First-principles data

| Compound | Space group | Case | Method | Remark | Result | observed |
|---|---|---|---|---|---|---|
| monoclinic ScNbO<sub>4</sub> | C2/m | - | PBEsol | - | lowest zone-center optical phonon frequency (negative if imaginary) 82.23 cm⁻¹ | - |
| orthorhombic GeS | Pnma | Al on Ge's site | HSE06 | - | trap level E<sub>t</sub> − E<sub>v</sub> (+1/0) 0.96 eV; trap depth E<sub>c</sub> − E<sub>t</sub> (+1/0) 0.73 eV; trap level E<sub>t</sub> − E<sub>v</sub> (0/-1) 0.96 eV; trap depth E<sub>c</sub> − E<sub>t</sub> (0/-1) 0.73 eV | - |
| BaMgO2 | P3121 | - | HISS | - | theoretical VBM–CBM gap 5.44 eV | - |
| orthorhombic Ba<sub>3</sub>AlS<sub>4</sub>Cl | Pnma | at 300 K | r2SCAN+rVV10 | - | κ<sub>lat</sub> 0.85 W/mK; κ<sub>lat</sub> without phonon-isotope scattering 0.86 W/mK; phonon thermal conductivity for a grain size of 100 nm 0.70 W/mK; phonon thermal diffusivity 0.61 mm²/s; constant-volume volumetric heat capacity ρc_v 1.39 MJ/(m³ K); heat-capacity-weighted anharmonic phonon linewidth as a percentage of frequency 3.7 | - |
| triclinic C<sub>26</sub>H<sub>26</sub>N<sub>2</sub>S<sub>4</sub> | P1 | - | r2SCAN+rVV10 shifted to the HSE06 gap | - | static refractive index n(0) 1.84; electronic contribution to the dielectric constant 3.40; refractive index at 589 nm 1.96; birefringence Δn at long wavelengths 0.195; Δn at 589 nm 0.313; photon energy at which the direct absorption coefficient reaches 1 μm⁻¹ 2.14 eV | - |
| Ti3AlC2 | P63/mmc | - | r2SCAN+D4 | - | C33 324 GPa; C44 132 GPa; C66 152 GPa | - |
| monoclinic MnPaSeS<sub>2</sub> | P2<sub>1</sub>/m | - | r2SCAN shifted to the HSE06 gap | - | theoretical blueshift of the absorption onset from the bandgap 0.10 eV; photon energy at which the direct absorption coefficient reaches 10 μm⁻¹ 1.24 eV; direct optical absorption coefficient α at λ = 589 nm 9.4 per μm; ideal solar cell efficiency for a 0.5 μm thick absorber with direct absorption only 29.7 % | - |
| tetragonal Hf<sub>2</sub>TaSi<sub>2</sub> | P4/mbm | - | PET-OMat-S (machine-learned potential) | - | bulk modulus B<sub>0</sub> 166 GPa | - |
| Ca3MoO6 | P21/c | holes | r2SCAN + spin-orbit coupling | The holes are so heavy that they may hop rather than move in bands, which the calculation assumes | thermopower S with 1e+18 carriers/cm³ at 300 K 779 μV/K; thermopower S with 1e+19 carriers/cm³ at 300 K 581 μV/K; thermopower S with 1e+20 carriers/cm³ at 300 K 383 μV/K; thermopower S with 1e+21 carriers/cm³ at 300 K 191 μV/K | - |
| cubic ScTaAl<sub>4</sub> | F-43m | - | r2SCAN | - | shortest Al–Al bond length 2.59 Å; nearest-neighbour bond length d(Sc–Al) 3.05 Å; nearest-neighbour bond length d(Ta–Al) 3.05 Å | - |
| monoclinic La<sub>8</sub>CoIr<sub>2</sub> | C2/m | - | r2SCAN | - | nearest-neighbour bond length d(La–Co) 2.55 Å; nearest-neighbour bond length d(La–Ir) 2.80 Å | - |
| tetragonal SrCuSF | P4/nmm | electron carriers | HSE06 + spin-orbit coupling | - | thermopower S with 1e+18 carriers/cm³ at 300 K -358 μV/K; thermopower S with 1e+19 carriers/cm³ at 300 K -173 μV/K; thermopower S with 1e+20 carriers/cm³ at 300 K -51 μV/K | - |
| trigonal SrMgAu<sub>2</sub>Zn<sub>2</sub> | P-3m1 | - | HISS | - | lowest zone-center optical phonon frequency (negative if imaginary) 53.17 cm⁻¹ | - |
| tetragonal BaSr<sub>2</sub>Ge<sub>4</sub>Se | I4/mcm | neutral Se vacancy, Se-rich | r2SCAN+rVV10 | - | formation enthalpy 4.56 eV | - |
| Y3Hf3CoTe2 | P-62m | - | r2SCAN | - | perceptual lightness L* 72; CIE a* 0.00; b* coordinate in CIELAB colour space 5; chroma C* 5 | - |
| tetragonal CdIn<sub>2</sub>S<sub>4</sub> | I4/m | - | HSE06 | - | atomic volume 26.8 Å3/atom | CdIn2S4 (Fd-3m): volume 22.48 Å³/atom (diffraction) |
| rhombohedral NaHoSe<sub>2</sub> | R-3m | holes in the valence band | HSE06 | - | (S²σ/τ)_max at T = 300 K subject to abs(S) ≥ 100 μV/K 11 ×10¹⁰ W/(m K² s) | - |
| ZnBe2S3 | Fdd2 | at 300 K | r2SCAN | - | 100 × F<sub>cubic</sub>/F<sub>harmonic</sub> at classical thermal displacements 16; percentage share of four-phonon interactions in the scattering of heat-conducting phonons 5; percentage of lattice thermal conductivity from wave-like tunnelling 2 | - |
| crystalline Ir<sub>3</sub>Ni in contact with Al<sub>2</sub>O<sub>3</sub> | - | - | r2SCAN with HSE06 band edges | a learned potential made the glass; doubtful | Schottky barrier to the valence band 3.357 eV | - |
| monoclinic Hf<sub>3</sub>Fe<sub>2</sub>Pd<sub>2</sub>As<sub>4</sub> | Pm | - | r2SCAN | - | Fermi-level DOS including spin-orbit effects 0.16 per eV per atom | - |
| tetragonal Ag<sub>2</sub>MgSiO<sub>4</sub> | I-4 | at 6 GPa | HSE06 | - | electron band mass 0.40 m₀ | - |
| Hf2ZrCN2 | Immm | (100) surface, 9.7 Å film | optPBE-vdW | - | WF 3.42 eV | - |
| orthorhombic C<sub>7</sub>H<sub>16</sub>N<sub>2</sub>O | P2<sub>1</sub>2<sub>1</sub>2 | - | HSE06 | - | theoretical direct band gap 6.33 eV; theoretical band gap with SOC 6.29 eV | - |
| tetragonal Sr<sub>3</sub>Al<sub>2</sub>O<sub>6</sub>(101) slab | I4/mmm | AlO-terminated, with O beneath, from the bulk band edges | r2SCAN | - | VBM depth below vacuum 4.33 eV | - |